DFT results

According to HSE06 hybrid DFT, TlRaLaF6 (I4mm) has a calculated band-gap energy of 5.37 eV. At the r²SCAN+D3 level, 1T-titanium ditelluride (P-3m1) shows a calculated density of 6.20 g/cm3 and a DOS at the Fermi level of 0.42 per eV per atom. Experimentally, TiTe2 (P-3m1) has a density of 6.34 g/cm³ (hexagonal). At the DFT (PBEsol) level, T2-MgAl2C2 (P-3m1) (at 8 GPa) shows a conduction-band effective mass of 0.35 m_e. According to r2SCAN meta-GGA, antiperovskite Ca3BiN (Pm-3m) has a static k value of 24.1. According to r2SCAN meta-GGA, yttrium nickel borocarbide (I4/mmm) has an E_form of -0.59 eV/atom. According to DFT (PBEsol), germanium carbide (R-3m) (+3% axial strain in the [1-100] direction) has a calculated band-gap energy of 0.34 eV. According to MACE-MPA-0 (machine-learned potential), body-centered cubic tungsten ((111)-plane biaxial strain: -2%) has a cell volume per atom of 15.7 A^3/atom. Measurements on unstrained W (Im-3m) find a volume of 15.85 Å³/atom (298 K, diffraction). According to r2SCAN meta-GGA, SrPtAl (P4/nmm) has a logarithmic average phonon frequency ω_log in r2SCAN of 9.5 meV, a clean-limit London penetration depth (r2SCAN) of 47 nm, a clean-limit coherence length (r2SCAN) of 2001 nm and a λep⟨(ħω)²⟩ of 114 meV². According to DFT (PBE), Rb2AgMnCl6 (I4/mmm) has a maximum local moment m_max of 3.60 Bohr magnetons, a magnetization of 0.17 T, an absolute spin polarisation at the Fermi level of 100 % and an energy of the lowest non-ferromagnetic order relative to the ferromagnetic state of 25 meV per magnetic atom. According to r2SCAN meta-GGA, Cu3Pt (Fm-3m) has a cell volume per atom of 12.6 A^3/atom. According to an independent-particle absorption spectrum (r²SCAN+U, shifted to HSE06's gap), Ba2Ni3F12 (P-1) (gap: HSE06, wavelength: 589, thickness: 500) has a calculated absorption onset offset E_onset − Eg of 0.08 eV, an absorption coefficient at 589 nm of 3.52 per μm, a photovoltaic efficiency limit for an absorber thickness of 500 nm of 21.4 %, a n(589 nm) of 1.60 and a Δn(589 nm) of 0.157. At the G₀W₀@r²SCAN (with r²SCAN's spin-orbit coupling added) level, molybdomenite (lead selenite) shows a calculated spin-orbit-corrected G0W0 minimum direct gap of 4.39 eV and a calculated G0W0+SOC direct–fundamental gap difference of 0.00 eV. At the PBEsol with the coupling to phonons level, AgPd3O3 (Pmm2) shows a Sommerfeld constant γ of 14.31 mJ/(mol K²). At the PBEsol, Reuss's bound at 300 K level, Sc3P (Pnma) shows a PBEsol-calculated K_Reuss at 300 K of 74.7 GPa. According to r2SCAN meta-GGA, Mg3Cu2Sn3 (Imm2) has a flat-surface solar absorptance of 31 %, a −Re(ε)/Im(ε) at a wavelength of 633 nm of 1.24, a R at 633 nm of 65 %, a light transmittance τv of a layer of thickness 10 nm under daylight illumination of 55 %, a reflectance difference between polarizations at 633 nm of 8 points and a redness minus yellowness (a* − b*) of 42. At the r2SCAN meta-GGA level, YFe8Co4 (I4/mmm) shows a maximum local moment m_max of 2.92 Bohr magnetons, a magnetization of 1.98 T, an absolute spin polarisation at the Fermi level of 53 % and an energy of the lowest non-ferromagnetic order relative to the ferromagnetic state of 249 meV per magnetic atom. According to DFT (PBEsol), GaAl2PAs2 (P3m1) has a lowest zone-centre optic mode frequency (negative when imaginary) of 61.24 1/cm, an average lattice thermal conductivity at 300 K of 30.75 W m-1 K-1, a phonon thermal conductivity perpendicular to the c-axis at 300 K of 35.26 W m-1 K-1, a lattice contribution to the c-axis thermal conductivity at 300 K of 21.75 W m-1 K-1 and a direction-averaged lattice contribution to the thermal conductivity at 300 K with every element isotopically pure of 31.08 W m-1 K-1. According to DFT (PBEsol), rocksalt calcium selenide ((001)-plane biaxial strain: +1%) has a strain energy Es of 1.896 meV atom⁻¹ and an average in-plane stress (tensile positive) of 1.232 GPa. At the r2SCAN meta-GGA level, Sc2Ti2O7 (Fd-3m) shows a calculated density of 4.20 g/cm3 and a cohesion energy of 6.88 eV/atom. At the DFT (PBEsol) level, lutetium monosilicide (Cmcm) shows a resistivity of a square wire of width 8 nm at 300 K of 14.1 uOhm cm. According to MEAM (force field), fcc copper has a cell volume per atom of 11.8 A^3/atom. Measurements on it find a volume of 11.81 Å³/atom (diffraction). According to MS2, Pb2SSe(11-20) surface (R-3m) (thickness t = 8.6 Å) (remark: doubtful: it includes the strain energy of another functional's geometry) has a specific surface energy of 0.35 J m-2. According to DFT (PBEsol), wurtzite ZnO (P63mc) (at 8 GPa) has a calculated minimum vertical band gap of 0.789 eV. Experiment gives ZnO (wurtzite, P63mc) at ambient pressure a band gap of 3.37 eV (bulk). At the PBE+D3(BJ) level, a sheet of SnF4 (I4/mmm) (1 layer) shows an energy of cleavage of 0.29 J m-2. According to r2SCAN meta-GGA, Lu2RhIr (Fm-3m) has a 300 K resistivity of 8-nm-wide square nanowires calculated with the r²SCAN functional of 22.6 uOhm cm. At the r2SCAN meta-GGA level, Tl3TaTe4 (I-43m) shows a cell volume per atom of 37.1 A^3/atom. At the DFT (PBEsol) level, phase III potassium nitrate shows a calculated minimum vertical band gap of 3.015 eV. According to PBEsol+DMFT at 600 K with a fixed double counting, La2FeAs4 (Fmm2) (double counting: fixed, kelvin: 600) has a proportion of states on the magnetic ions at the poorer edge of the DMFT band gap, defined as 0 if the gap is absent or set by a broad band of 0.0 %. According to r²SCAN+D4, GeNCl(0 1 0) surface (Pca2_1) has a specific surface energy of 0.08 J m-2. According to DFT (PBEsol), ScNbOs2 (Fm-3m) has a ρph(300 K) along the most conductive axis of 5.41 uOhm cm, a ratio of the largest to the smallest principal resistivity of 1.00, a phonon contribution to the electrical resistivity at 77 K (Ziman formula) of 0.69 uOhm cm, a temperature coefficient of the phonon-limited resistivity at 300 K of 0.38 % per K, a Drude relaxation time at 300 K of 76.2 fs and a ħω_p (PBEsol) of 3.44 eV. At the r2SCAN meta-GGA level, InTaSe2 (P-6m2) shows a cell volume per atom of 22.8 A^3/atom. At the r2SCAN meta-GGA level, potassium bismuthate (R-3) shows a cell volume per atom of 17.1 A^3/atom.